formula, symmetry, case, lab value, method, remark, result
(103) Ta3N surface, "Immm, orthorhombic", -, -, r2SCAN+rVV10, -, surface energy σ 2.85 J/m^2
Hf3SnN, Cmcm, -, -, DFT-PBEsol, -, magnetization M 0.00 μB/atom
CaPd4Bi, "F-43m, cubic", -, -, DFT-r2SCAN, -, formation enthalpy -0.42 eV per atom
Ga3TeSeS, -, "Al substitutional on Ga (next to 1 Ga, 1 S and 2 Te) in a sheet, 8.33% Al doping", -, DFT-HSE06, doubtful, electron affinity (EA) 3.47 eV
C9H9NO3, P-1, -, -, DFT-HSE06, -, theoretical band-gap energy 2.50 eV
Yb2CoIr3, R-3m, -, -, DFT-r2SCAN, -, shortest Co–Ir bond length 2.57 Å; shortest Yb–Ir bond length 2.99 Å
TaW3S5Te3, P3m1, -0.75% biaxial strain in the (0001) plane, -, rev-vdW-DF2, -, D(E) averaged from about 0.4 eV below to about 0.4 eV above E_F 0.245 states/eV per atom; strain energy E_s 1.716 meV/atom; average in-plane stress (σ_xx + σ_yy)/2 (tensile > 0) -1.723 GPa
Ca2B8O13(OH)2, "P-1, triclinic", -, -, r2SCAN shifted to the HSE06 gap, -, refractive index at 9° from [001] at a wavelength of 589 nm 1.57; principal refractive index at 589 nm approximately along b* 1.60; refractive index at 589 nm nearly parallel to a* 1.62
CaMg2Ga2N4, "Cm, monoclinic", at 600 kelvin, -, DFT-r2SCAN, -, lattice thermal conductivity along the a axis 3.5 W m-1 K-1; b-axis lattice thermal conductivity 6.6 W m-1 K-1; κ_L along c 3.9 W m-1 K-1
alpha-PbO2-type germanium dioxide, -, "Tb substitutional on Ge, at the chemical potential limit most favorable to the defect", -, r2SCAN with HSE06 band edges, further charges may be stable, formation energy with the Fermi level at midgap 4.03 eV
Nb2AlN, "P63/mmc, hexagonal", -, -, DFT-HSE06, -, formation enthalpy -0.82 eV per atom
C14H10O4, "P2/c, monoclinic", -, -, r2SCAN+rVV10, -, E_hull 169 meV/atom; cohesive energy per atom 5.41 eV per atom; ρ 1.55 g/cm3
AgHfO(PO4), C2/c, "(11-1) surface, ending in O over Hf, from the bulk band edges", -, DFT-HSE06, -, VBM depth below vacuum 7.60 eV
BaMgSn3, "I-4m2, tetragonal", -, -, DFT-r2SCAN, -, "Ba 5p orbital occupancy per atom 6.0; barium 5p band centre (filled states only, Fermi level at zero) -14.60 eV; Sn 5s orbital occupancy per atom 1.6; tin 5s band centre (filled states only, Fermi level at zero) -7.37 eV; Sn 5p orbital occupancy per atom 3.2; tin 5p band centre (filled states only, Fermi level at zero) -2.89 eV"
CaScRuO6, "P-31c, trigonal", -, -, DFT-r2SCAN, -, Curie point 232 K; mean-field critical temperature 338 K; Curie–Weiss temperature 338 K; magnon bandwidth W 272 meV
K2SnTe5, I4/mcm, -, -, G0W0 with spin-orbit coupling, -, theoretical band-gap energy 1.05 eV
BiAsTe3, "P21/m, monoclinic", -, -, HSE06 with spin–orbit coupling, -, Seebeck coefficient S of the undoped material in its most conductive direction at room temperature 11 μV K⁻¹; Seebeck coefficient S of the undoped material in its most conductive direction at 600 K -69 μV K⁻¹; Seebeck coefficient S of the undoped material in its most conductive direction at 900 K -73 μV K⁻¹; Seebeck coefficient S of the undoped material at room temperature along the axis of second-highest conductivity -19 μV K⁻¹; Seebeck coefficient S of the undoped material at 600 K along the axis of second-highest conductivity -130 μV K⁻¹; Seebeck coefficient S of the undoped material at 900 K along the axis of second-highest conductivity -141 μV K⁻¹
TaN(11-20) (P-62m)/cubic SrTiO3(100) interface, -, -, -, r2SCAN+rVV10, -, shortest nearest-neighbor distance across the interface 1.91 Å
BaAmCl6, "R-3, rhombohedral", -, -, r2SCAN+rVV10, -, shortest Am–Cl bond length 2.60 Å; shortest Ba–Cl bond length 3.08 Å
Ba2SrSeO6, "Fm-3m, cubic", "Sr vacancy, at the chemical potential limit most favorable to the defect", -, r2SCAN with HSE06 band edges, -, formation energy in the -2 charge state with the Fermi level at the valence band maximum 4.68 eV
Th2Re2Si2C, "C2/m, monoclinic", valence-band holes, -, HSE06 with spin–orbit coupling, -, thermoelectric power at room temperature and a carrier density of 1e+18 cm⁻³ -16 μV K⁻¹; thermoelectric power at room temperature and a carrier density of 1e+19 cm⁻³ -15 μV K⁻¹; thermoelectric power at room temperature and a carrier density of 1e+20 cm⁻³ -11 μV K⁻¹; thermoelectric power at room temperature and a carrier density of 1e+21 cm⁻³ 33 μV K⁻¹
CsRbY2Se4, "P-6m2, hexagonal", -, -, r2SCAN+rVV10, -, hole effective mass m_h* in the (001) plane 0.62 m₀
C16H13F6N5O, "P1, triclinic", -, -, r2SCAN+rVV10, -, shortest H–N bond length 1.02 Å; shortest C–H bond length 1.08 Å; shortest C–O bond length 1.23 Å; shortest C–N bond length 1.31 Å; shortest C–F bond length 1.33 Å; NN C–C separation 1.38 Å
chloranil (C6Cl4O2), -, -, -, r2SCAN+D3(BJ), doubtful, average electron effective mass 3.74 m₀
Co5NiCu, R3m, "(11-20) surface, 4.9 Å film", -, DFT-PBEsol, -, magnetization M 1.35 μB/atom
Rb2HgZn2Se4, C2/m, -, -, r2SCAN with spin–orbit coupling, -, valence-band spin splitting 0.00 meV; valence-band spin-splitting strength α_v 0.00 eV Å; conduction band spin-splitting energy 0.00 meV; spin-splitting parameter α of the conduction band 0.00 eV Å
Zr3Ir2NiZnAl2, Amm2, -, -, DFT-HSE06, -, theoretical band-gap energy 0.00 eV
Ni2SbPO8, Imm2, -, -, r2SCAN+rVV10, doubtful: it includes the strain energy of another functional's geometry, formation enthalpy -1.49 eV per atom
PbFCl-type BaFBr, -, -, volume = 25.20 Å³/atom (diffraction), PET-OMat-S (machine-learned potential), -, atomic volume 26.5 A^3/atom
BaIrNiAg, "R3m, rhombohedral", -, -, DFT-PBEsol, without LO-TO splitting, highest optical phonon frequency at Γ 214 1/cm
Y2Al, "P63/mmc, hexagonal", -, -, DFT-r2SCAN, -, Al magnetic moment -0.04 μB
AlB2-type vanadium diboride, "P6/mmm, hexagonal", -, -, r2SCAN0, -, magnetization M 0.00 μB/atom